ZrF4 (No. 14) | r²SCAN | ΔH_f: -4.04 eV atom⁻¹; vs expt.: ZrF4 (monoclinic, C2/c): formation enthalpy = -1911.3 kJ/mol (298 K)
Sn2Pt2S7Se (No. 8), free-standing 2D crystal, 1-layer | r2SCAN+D3(BJ) | energy of cleavage: 0.31 J m⁻²
AgAuI2 (No. 12) | r2SCAN+rVV10 | volume per atom: 31.9 Å^3/atom
CuAl3TaN5 (No. 160) | HSE | total magnetic moment per atom: 0.00 μB/atom
LiCaVO4 (No. 9) | r2SCAN+rVV10 | total magnetic moment per atom: 0.00 μB/atom
cubic SrF2 | PBEsol+D3(BJ) | volume per atom: 15.6 Å^3/atom; vs expt.: volume = 15.54 Å³/atom (diffraction)
MoAl3B8 (No. 166) | time-dependent r2SCAN | main peak position of the TDDFT energy-loss function: 22.9 eV
TaSiAs (No. 129) | GGA-PBEsol | smallest principal value of the phonon-limited resistivity tensor at 300 K: 34.32 μΩ·cm | electrical resistivity anisotropy ratio (max/min): 1.16 | Ziman resistivity ρ_e-ph at T = 77 K: 5.21 μΩ·cm | temperature coefficient of the phonon-limited resistivity at 300 K: 0.38 % per K | τ_Drude(300 K): 17.6 fs | ħω_p (PBEsol): 2.71 eV
Li2HgSnSe4 (No. 82) | r²SCAN | lowest direct bandgap of the r²SCAN bands used as model input: 1.67 eV; vs expt.: Li2HgSnSe4 (Pmn21): band gap = 1.93 eV (single crystal)
LiMnCrBr6 (No. 146) | r²SCAN | largest site-resolved magnetic moment: 4.45 μ_B | net magnetization: 0.00 T | energetic preference for ferromagnetism over the lowest-lying alternative ordering: -7 meV per magnetic atom
FeP2O7 (No. 4) | r2SCAN+U | density ρ: 2.82 g/cc
LiMgRh3Zn (No. 174) | r²SCAN | ΔH_f: -0.30 eV atom⁻¹
PdAuAl4 (I41/amd) | r2SCAN, from the optical spectrum | plasma frequency of the Drude term: 7.82 eV
WS2 (No. 194), free-standing 2D crystal, 1-layer | PET-OMAD-S+D3(BJ) (machine-learned potential) | energy of cleavage: 0.91 J m⁻²
AgVO3 (No. 199) | a learned potential, which relaxed it where DFT didn't | MLFF-relaxed volume: 11.69 Å^3/atom | MLFF formation energy at the MLFF-optimized geometry: -1.573 eV atom⁻¹ | ML-predicted energy above hull at the ML-relaxed geometry: 160 meV atom⁻¹
CdPbS2 (No. 115) | MS2 | calculated smallest direct gap: 1.569 eV